Simulation summary

Crystal	Space group	Case	Functional	Remark	Result	lab value
rutile-type ZrO2	-	-	r2SCAN meta-GGA	-	a 4.870 angstrom; c 3.260 angstrom; D_calc 5.293 g/cm3; mean NN distance 2.106 angstrom; average distance from Zr to its 6 nearest neighbors 2.108 angstrom	ZrO2 (baddeleyite, P21/c): density = 5.85 g/cm³
B3Al5As3Bi5	R3m, No. 160	-	r2SCAN meta-GGA	-	formation energy per atom 0.24 eV/atom	-
In2Ga3AsP4	R3m, No. 160	-	MGGAC	-	calculated minimum vertical band gap 1.416 eV	-
Tl2ReBr2F4	C2/m, No. 12	-	r2SCAN+rVV10	-	electron effective mass parallel to the layers 12 mₑ; electron DOS effective mass 6.8 mₑ; CB effective density of states at 300 K 4.5e+20 cm^-3; energy of the next same-spin conduction band above the lowest conduction band 0.00 eV; effective mass of a hole (m*h) 33 mₑ; in-plane effective mass of holes 23 mₑ	-
HoAcO3	Pnma, No. 62	-	r2SCAN meta-GGA	-	effective electron mass in the b direction 0.35 mₑ; me* along a 0.37 mₑ; electron effective mass me* along the c direction 0.38 mₑ	-
K2GeAs2	Ibam, No. 72	Ba-on-K substitution	HSE06 hybrid DFT	-	(1+/0) defect level above the top of the valence band 1.41 eV; (1+/0) defect level below the bottom of the conduction band 0.16 eV	-
Mn3Pd12Si	P4/mmm, No. 123	-	r2SCAN meta-GGA	-	N(EF) 0.77 per eV per atom	-
A15 Ti3Hg	-	-	r2SCAN meta-GGA	-	N_3d(EF) of Ti in states/(eV·Ti atom) 0.94; N_5d(EF) of Hg in states/(eV·Hg atom) 0.056	-
Hf2Ni6Ga	P-3m1, No. 164	-	r2SCAN meta-GGA	-	N_5d(EF) of Hf in states/(eV·Hf atom) 0.48; N_3d(EF) of Ni in states/(eV·Ni atom) 0.38; N_4s(EF) of Ga in states/(eV·Ga atom) 0.045; N_4p(EF) of Ga in states/(eV·Ga atom) 0.23	-
Cs2IrOCl5	Cmcm, No. 63	(001) surface plane, 17.3 Å thick	r2SCAN+D3(BJ)	-	magnetization M 0.22 μB/atom	-
NdRh3B	Pm-3m	-	r2SCAN meta-GGA	-	centroid of the Nd-projected phonon DOS 124 cm^-1; centroid of the Rh-projected phonon DOS 145 cm^-1; centroid of the B-projected phonon DOS 519 cm^-1	-
Ca2MgO3	Immm	-	HSE06 hybrid DFT	-	calculated direct band gap 5.85 eV; calculated Eg (with SOC) 5.84 eV	-
LiZnBO3	P-1	neutral Li-on-Zn antisite (3-fold site), 48-atom cell	DFT (PBEsol)	-	calculated largest spacing between adjacent energy levels near the Fermi level 3.741 eV; calculated E_LUMO − E_HOMO 0.000 eV	-
Pb3ZrTi2O9	Cmmm, No. 65	at 6 GPa	GW (G₀W₀@HSE06)	-	calculated minimum vertical band gap 3.559 eV	-
crystalline Ta3TiN4 on top of a-HfSiO4, with 4.5 interfacial O atoms per nm²	-	-	r2SCAN with HSE06 band edges	a learned potential made the glass; doubtful	EF − Ev at the interface 3.456 eV	-
TlDyIn2Cl6	R3, No. 146	-	r2SCAN+rVV10	-	hole effective mass mh* in the (001) plane 3.9 mₑ; mh* (∥ c) 2.1 mₑ	-
V4CoGaC2	P-6m2, No. 187	-	r2SCAN meta-GGA	-	main component Vzz of the EFG tensor at Co -4.37 ×10²¹ V/m²; EFG asymmetry parameter η at the Co site 0.62; magnitude of e²qQ/h at the Co site 44.4 MHz; highest Co NQR frequency 9.13 MHz; main component Vzz of the EFG tensor at Ga -12.4 ×10²¹ V/m²; EFG asymmetry parameter η at the Ga site 0.01	-
ScTi2Ir9	P4/mmm, No. 123	-	r2SCAN meta-GGA	-	modulus of elasticity in shear 159 GPa; Young's modulus 405 GPa; Poisson ratio 0.27; D_calc 17.8 g/cm3; bulk modulus 298 GPa; Ranganathan–Ostoja-Starzewski anisotropy index 0.82	-
ScHfGe4	Amm2, No. 38	(010) surface plane, 5.7 Å thick	r2SCAN meta-GGA	doubtful: the cells may differ in a second way, such as a distortion that only some of them made, so their differences needn't come from the stated change	electron work function 4.46 eV	-
Y3MgCu2AgIn2	Amm2	-	r2SCAN meta-GGA	-	average partial charge on yttrium by Bader partitioning 1.59 e; average partial charge on magnesium by Bader partitioning 1.33 e; average partial charge on copper by Bader partitioning -1.65 e; average partial charge on silver by Bader partitioning -1.56 e; average partial charge on indium by Bader partitioning -0.61 e	-
Ga2AlN3	C222_1, No. 20	neutral Ga monovacancy (site 1 of 2), relative to the pure elements, supercell of 48 atoms	r2SCAN meta-GGA	-	energy of formation 7.45 eV	-
Fe3Ir4Al8	Pm-3m, No. 221	-	r2SCAN meta-GGA	-	absolute value of the spin moment μS at the Fe site (SOC included) 0.86 Bohr magnetons	-
amorphous SbSe (atomic ratio Sb:Se = 5:95)	-	-	r2SCAN with HSE06's shift	a learned potential made the glass	n at 1550 nm 2.723	-
CrPt3	I4/mmm, No. 139	alternating spin-up and spin-down (110) planes	r2SCAN meta-GGA	-	near-Fermi-level density of states (DOS, window half-width ≈ 0.4 eV) 1.002 states/eV per atom; maximum site-projected spin moment 3.199 Bohr magnetons	CrPt3 (Pm-3m): ordered moment = 2.88 μB (for Cr, polarized neutron diffraction)
Rh5CuAl4	P4/mmm, No. 123	-	r2SCAN meta-GGA	-	main component Vzz of the EFG tensor at Cu 0.61 ×10²¹ V/m²; EFG asymmetry parameter η at the Cu site 0.00; magnitude of e²qQ/h at the Cu site 3.23 MHz; highest Cu NQR frequency 1.61 MHz	-
Hf6MoAl	I4/mmm, No. 139	-	r2SCAN meta-GGA	-	worst-axis resistivity scaling figure of merit ρ0 × λ 25.8 ×10⁻¹⁶ Ω m²	-
Ti2RhIrAs2	Pm, No. 6	Sn-on-As substitution, on the 1b lattice site at 0.62, 0.5, 0.38	r2SCAN with HSE06 band edges	-	(0/1-) defect level above the top of the valence band 0.02 eV; (0/1-) defect level below the bottom of the conduction band 1.71 eV	-
Ti2Zn3	I4/mmm, No. 139	-	r2SCAN meta-GGA	-	volume-normalised absorption cross-section of a small spherical particle in water over 400–700 nm 15 μm²/μm³; volume-normalised absorption cross-section of a small spherical particle in water over 700–1350 nm 6.2 μm²/μm³	-
BaWF6	C2/m, No. 12	-	r2SCAN+U	-	energy above the hull (EAH) 68 meV/atom; D_calc 5.79 g/cm3	-
NiWO4	P2_12_12, No. 18	-	r2SCAN+U	-	magnetization M 0.00 μB/atom	-
ZrPdAu2	Pmmn, No. 59	-	r2SCAN meta-GGA	metallic, and in good metals electrons carry most of the heat	Pugh's ductility index (B/G) 3.35; longitudinal sound velocity vL 4.05 km s⁻¹; S-wave velocity VS 1.87 km s⁻¹; vm 2.11 km s⁻¹; T_Debye 242 K; minimal lattice thermal conductivity (k_min) 0.64 W/(m·K)	-
film of RuO2(100) on LaSF(001), fit 2	-	-	r2SCAN+rVV10	-	shortest nearest-neighbor distance across the interface 1.65 angstrom; interface dipole 0.466 eV	-